{"formula": "CuNi3Ca2Si2", "sg": "P3m1, No. 156", "xc": "v2-sregTM", "DOS within ~0.4 eV of EF [states/eV per atom]": 0.505}
{"formula": "PtSrBaGe", "sg": "R3m, No. 160", "case": "Ga dopant on a Ge site (Ga_Ge), 1 in 7", "xc": "mBEEF", "DOS within ~0.4 eV of EF [states/eV per atom]": 0.732}
{"formula": "D1a Ni4W", "xc": "r2SCAN meta-GGA", "DOS within ~0.4 eV of EF [states/eV per atom]": 0.966, "highest phonon frequency at q = 0 for the cell used in the calculation [1/cm]": 270.4}
{"formula": "BaCaFe2O6", "sg": "P4/mmm", "case": "Sr substituting for Ca, 1 in 4", "xc": "WC", "DOS within ~0.4 eV of EF [states/eV per atom]": 0.244, "DOS spin polarization near EF [%]": -29.71, "net spin magnetic moment per cell [μ_B]": 28.13, "largest on-site spin moment [μ_B]": 2.854}
{"formula": "NbTa2Hf3C6", "sg": "P-1, No. 2", "case": "neutral Hf-site vacancy (V_Hf) (site 1 of 2), 24-atom cell", "xc": "r2SCAN+rVV10", "DOS within ~0.4 eV of EF [states/eV per atom]": 0.199}
{"formula": "PbCo2La2Ge3Si2", "sg": "C2, No. 5", "xc": "HSE06 hybrid DFT", "DOS within ~0.4 eV of EF [states/eV per atom]": 0.281, "ΔE_mix vs. I4mm LaCoGe2Si and I4mm LaCoPb2Si [meV atom⁻¹]": 32.26}
{"formula": "Al6Ru5", "sg": "C2/m, No. 12", "case": "neutral Ru-site vacancy (V_Ru) (site 3 of 3), 33-atom cell", "xc": "HSE06 hybrid DFT", "DOS within ~0.4 eV of EF [states/eV per atom]": 0.347}
{"formula": "Pt4VS3Se7", "sg": "P3m1, No. 156", "xc": "v2-sregTM", "DOS within ~0.4 eV of EF [states/eV per atom]": 0.260, "DOS spin polarization near EF [%]": 56.83, "largest on-site spin moment [μ_B]": 1.422}
{"formula": "AgPt5Ca6", "sg": "Cmmm, No. 65", "xc": "HSE06 hybrid DFT", "DOS within ~0.4 eV of EF [states/eV per atom]": 0.196}
{"formula": "Ag2MgBa2", "sg": "P4/mbm, No. 127", "xc": "r2SCAN meta-GGA", "DOS within ~0.4 eV of EF [states/eV per atom]": 0.684}
{"formula": "PdPt6Fe", "sg": "P4/mmm, No. 123", "case": "neutral Pd-on-Fe antisite defect (Pd_Fe), 32-atom cell", "xc": "BEEF-vdW", "DOS within ~0.4 eV of EF [states/eV per atom]": 1.163, "DOS spin polarization near EF [%]": -9.41, "net spin magnetic moment per cell [μ_B]": 16.02, "largest on-site spin moment [μ_B]": 3.238}
{"formula": "Ti2AlN", "sg": "R3m", "xc": "HSE06 hybrid DFT", "DOS within ~0.4 eV of EF [states/eV per atom]": 0.339}
{"formula": "Fe4TiSc", "sg": "F-43m, No. 216", "xc": "DFT (PBEsol)", "remark": "doubtful", "DOS within ~0.4 eV of EF [states/eV per atom]": 0.922, "DOS spin polarization near EF [%]": -4.08, "largest on-site spin moment [μ_B]": 1.668}
{"formula": "Ni5Sn", "sg": "C2/m", "case": "no spin", "xc": "DFT (PBEsol)", "DOS within ~0.4 eV of EF [states/eV per atom]": 1.482, "ΔE relative to the ferromagnetic (FM) start [meV per Ni atom]": 0.01}
{"formula": "Sc3Pd", "sg": "Immm", "xc": "DFT-LDA", "DOS within ~0.4 eV of EF [states/eV per atom]": 1.114}
{"formula": "NiPt", "sg": "P2/m", "experiment": "Ni0.5Pt0.5 (alloy, Fm-3m): ordered moment 0.28 μB (for Ni, magnetic diffuse neutron scattering)", "xc": "HISS", "DOS within ~0.4 eV of EF [states/eV per atom]": 0.304, "DOS spin polarization near EF [%]": -19.06, "largest on-site spin moment [μ_B]": 1.331}
{"formula": "MoWS2Te2", "sg": "P21/m, No. 11", "case": "Sc dopant on a Mo site (Sc_Mo), 1 in 4", "xc": "SCAN", "DOS within ~0.4 eV of EF [states/eV per atom]": 0.339}
{"formula": "PtTe", "sg": "R-3m, No. 166", "case": "I dopant on a Te site (I_Te), 1 in 26", "xc": "MVS", "DOS within ~0.4 eV of EF [states/eV per atom]": 0.410}
{"formula": "Sn2Ru", "sg": "I4/mcm, No. 140", "case": "Ge dopant on a Sn site (Ge_Sn), 25% Ge", "xc": "HSE06 hybrid DFT", "DOS within ~0.4 eV of EF [states/eV per atom]": 0.440}
{"formula": "Ni2H", "sg": "P-3m1, No. 164", "xc": "AM05", "DOS within ~0.4 eV of EF [states/eV per atom]": 1.526, "DOS spin polarization near EF [%]": -8.12, "largest on-site spin moment [μ_B]": 0.077}
{"formula": "ZrHfN2", "sg": "P63/mmc, No. 194", "xc": "DFT (PBEsol)", "DOS within ~0.4 eV of EF [states/eV per atom]": 0.147}
{"formula": "VTa5C6", "sg": "C2/m", "case": "on the lattice of VZr5C6", "xc": "r2SCAN meta-GGA", "DOS within ~0.4 eV of EF [states/eV per atom]": 0.441}
{"formula": "MoW2VSi8", "sg": "P4/mmm, No. 123", "case": "Ge dopant on a Si site (Ge_Si) (next to 5 Si, 4 V and 1 W), 1 in 32", "xc": "vdW-DF3-opt1", "DOS within ~0.4 eV of EF [states/eV per atom]": 0.238}
{"formula": "ZrIrCuAl", "sg": "P4/nmm", "xc": "WC", "DOS within ~0.4 eV of EF [states/eV per atom]": 0.507}
{"formula": "Mo2NbZrSiGe", "sg": "Pm, No. 6", "case": "1 + 1 superlattice", "xc": "HISS", "DOS within ~0.4 eV of EF [states/eV per atom]": 0.424}
{"formula": "GaCrVC", "sg": "P63mc, No. 186", "xc": "HSE06 hybrid DFT", "DOS within ~0.4 eV of EF [states/eV per atom]": 0.415}
{"formula": "Nb2AsP", "sg": "Cm", "case": "+1.5% uniaxial strain along [001]", "xc": "DFT (PBEsol)", "DOS within ~0.4 eV of EF [states/eV per atom]": 0.275, "E_strain [meV atom⁻¹]": 2.400, "uniaxial stress (tension positive) [GPa]": 3.207}
{"formula": "MoCrSm2O8", "sg": "I-4m2, No. 119", "case": "+4.5% uniaxial strain along [001], other dimensions held", "xc": "r2SCAN meta-GGA", "DOS within ~0.4 eV of EF [states/eV per atom]": 0.658, "DOS spin polarization near EF [%]": 97.58, "largest on-site spin moment [μ_B]": 5.175}
{"formula": "Fe3Cu", "sg": "P63/mmc", "xc": "r2SCAN+rVV10", "DOS within ~0.4 eV of EF [states/eV per atom]": 0.869, "DOS spin polarization near EF [%]": -68.58, "largest on-site spin moment [μ_B]": 2.875}
{"formula": "LaPo", "sg": "Fm-3m, No. 225", "case": "neutral Po-site vacancy (V_Po), 32-atom cell", "xc": "r2SCAN meta-GGA", "DOS within ~0.4 eV of EF [states/eV per atom]": 0.789}
{"formula": "C14 Cr2Ti", "sg": "P63/mmc, No. 194", "case": "at 3 GPa", "xc": "HSE06 hybrid DFT", "DOS within ~0.4 eV of EF [states/eV per atom]": 0.431}
{"formula": "Pd3CuZn", "sg": "Cmcm", "case": "neutral Zn vacancy, 30-atom cell", "xc": "r2SCAN meta-GGA", "DOS within ~0.4 eV of EF [states/eV per atom]": 0.631}